Calculated properties

## Ba₃P₆O₆N₈ (space group P3̄), O vacancy, host decomposition products as atomic reservoirs
r2SCAN with HSE06 band edges results
remark: further charges may be stable
defect formation energy of the +2 charge state for EF at the valence band edge: -0.62 eV
defect formation energy of the +1 charge state for EF at the valence band edge: -0.09 eV
defect formation energy of the 0 charge state for EF at the valence band edge: 1.03 eV

## ZnSrOTe (space group P6₃mc), mobile electrons
r2SCAN with spin–orbit coupling results
largest ratio of power factor to scattering time at 300 K with a thermopower of at least 100 μV/K in magnitude: 1.9 ×10¹⁰ W/(m K² s)

## CuBiO₂ (space group P2₁/m), O self-interstitial, under the most favorable growth conditions for the defect
r2SCAN+rVV10 with HSE06 band edges results
defect formation energy of the -1 charge state for EF at the valence band edge: 1.88 eV
defect formation energy of the -2 charge state for EF at the valence band edge: 3.03 eV

## CsS₃ (space group P1̄)
r²SCAN results
cell volume per atom: 31.9 Å³ per atom
experiment: volume 30.64 Å³/atom (diffraction)

## CoKS₂ (space group P3̄m1)
r2SCAN shifted to the HSE06 gap results
calculated absorption threshold measured from the band-gap energy: 0.62 eV
energy at which direct absorption first reaches 10 per micrometre: 2.94 eV
α_direct at λ = 589 nm: 0.00 per μm
theoretical maximum power conversion efficiency of a 0.5 μm thick solar cell from direct absorption: 5.3 %

## SrBi6O4(PO4)4 (space group P-1), La on Sr's site
r2SCAN with HSE06 band edges results
(+1/0) CTL above the VBM: 3.99 eV
(+1/0) CTL below the CBM: 0.94 eV

## ScMg5Ag4 (space group P4/mmm)
r²SCAN results
elastic constant C11: 83.2 GPa
elastic constant C12: 51.3 GPa
elastic constant C13: 59.1 GPa
elastic constant C33: 72.1 GPa
elastic constant C44: 52.9 GPa
elastic constant C66: 44.1 GPa

## ZrLa₃Rb₃Te₈ (space group R3̄m)
r2SCAN+rVV10 results
E above hull: 43 meV per atom
atomization energy per atom: 4.31 eV/atom
volumetric mass density: 4.77 g/cc
formation energy with SOC: -1.558 eV/atom

## Be₃SrO₄ (space group P6̄2c)
r²SCAN results
per-axis rms displacement of Sr atoms from equilibrium at 298 K: 0.075 angstrom
per-axis rms displacement of Be atoms from equilibrium at 298 K: 0.070 angstrom
per-axis rms displacement of O atoms from equilibrium at 298 K: 0.078 angstrom

## HoYN2 (space group R-3m)
r²SCAN results
zz component of the N electric-field-gradient tensor in its principal axis system: 0.00 ×10²¹ V/m²

## PuCoTlCl₆ (space group Cc)
r2SCAN+U results
maximum integrated spin magnetization within an atomic sphere: 4.72 μB
average spin splitting in the highest 1 eV of occupied states: 0.009 eV
average spin splitting within 1 eV above the conduction band minimum: 0.014 eV
relative energy of the lowest-lying non-altermagnetic spin structure (lowest altermagnet taken as zero): 0.1 meV per magnetic atom

## LaCa₈ (space group I4/mmm)
r²SCAN results
shear elastic modulus: 9.5 GPa
Young's modulus of elasticity: 24.4 GPa
Poisson's ratio ν: 0.28
volumetric mass density: 1.98 g/cc
bulk modulus (K): 18.6 GPa
A^U: 4.5